Calculated properties

K2Si4O9 (P63/m)
functional: LAK
volume: 12.0 Å3/atom
expt.: volume 12.00 Å³/atom (diffraction)

orthorhombic calcium metavanadate (Pnma)
functional: DFT (r2SCAN)
volume: 11.6 Å3/atom

monoclinic La₃CuO₆ (P2/m)
functional: DFT (PBEsol)
volume: 14.5 Å3/atom

Ca3OsN3 (Cmcm)
functional: DFT (r2SCAN)
volume: 15.6 Å3/atom

hexagonal Cs₅KP₂ (P6̄m2)
functional: DFT (r2SCAN)
volume: 44.3 Å3/atom

Ta4Zn5 (I4/mmm)
functional: DFT (r2SCAN)
volume: 15.9 Å3/atom

zinc blende gallium bismide
functional: DFT (PBEsol)
volume: 31.7 Å3/atom

tetragonal NaIrAs (P4/nmm)
functional: DFT (r2SCAN)
volume: 19.1 Å3/atom

tetragonal CdLa₂N₂ (I4/mmm)
functional: optB86b-vdW
volume: 19.4 Å3/atom

monoclinic GaUI₄ (C2/m)
functional: r2SCAN+rVV10
volume: 42.1 Å3/atom

BaAg2In2 (I4/mmm)
functional: DFT (r2SCAN)
volume: 27.0 Å3/atom

hexagonal Cs₄Na₂AsP (P6̄m2)
functional: DFT (PBEsol)
volume: 37.9 Å3/atom

monoclinic Mg₂ZnCd₃Se₃Te₃ (Cm)
functional: DFT (r2SCAN)
volume: 30.1 Å3/atom

orthorhombic MgSnAs₈ (C222₁)
functional: r2SCAN+rVV10
volume: 23.7 Å3/atom

Bi2Ga2Al2O9 (Pbam)
functional: DFT (r2SCAN)
volume: 12.4 Å3/atom

orthorhombic Ru₄Ni (Immm)
functional: DFT (r2SCAN)
volume: 13.1 Å3/atom